Computed values

| Formula | Space group | Theory | Result | measured |
|---|---|---|---|---|
| Pt3PdTi4Ge4 | P-43m | PBEsol+DMFT | largest lasting moment of a d shell in the paramagnet 0.055 μB; largest instantaneous moment of a d shell 1.581 μB | - |
| LaYAu | Amm2 | r2SCAN | resistivity times mean free path along worst axis 25.1 ×10⁻¹⁶ Ω m² | - |
| Ga7Ca2Ge | P-4m2 | r2SCAN | wavelength (dip in reflectance) 530 nm; reflectance (dip in reflectance) 59 % | - |
| C5H4N2O3S2 | P-1 | r2SCAN+D3(BJ)-ATM | volume 11 Å³/atom | volume = 11.38 Å³/atom (293 K, diffraction) |
| LaAgAuGe2 | I-4m2 | r2SCAN | elastic constant (C11) 154 GPa; elastic constant (C12) 50.7 GPa; elastic constant (C13) 74.4 GPa; elastic constant (C33) 145 GPa; elastic constant (C44) 55.5 GPa; elastic constant (C66) 34.7 GPa | - |
| Ir2ZnSi | Fm-3m | r2SCAN | reflectance (450 nm) 43 %; reflectance (550 nm) 46 %; reflectance (633 nm) 48 %; reflectance (650 nm) 48 % | - |
| Zr3Li2N4 | P3m1 | r2SCAN | volume 11 Å³/atom | - |
| TcTlLiCl6 | P-31c | r2SCAN+rVV10 shifted to the HSE06 gap | calculated onset above band gap 0.09 eV; onset of direct absorption at 10 per μm 2.81 eV; direct absorption at 589 nm 0.00 per μm; efficiency of an ideal solar cell 0.5 μm thick by direct absorption 8.8 % | - |